The electron affinity of krypton is not positive, as its atom forms no stable anion.

The electron affinity of the tin atom is 1.11 eV.

Tables give the electron affinity of tantalum as 0.33 eV.

Titanium's electron affinity is 0.076 eV.

Tables give the electron affinity of gallium as 0.30 eV.

In the gas phase, hafnium has an electron affinity of 0.18 eV as a free atom.

The electron affinity of the cerium atom is 0.60 eV.

What is the electron affinity of xenon? It is zero or negative, since the atom doesn't bind an extra electron.

For chlorine, the electron affinity is 3.61 eV.

The element terbium has an electron affinity of 0.13 eV.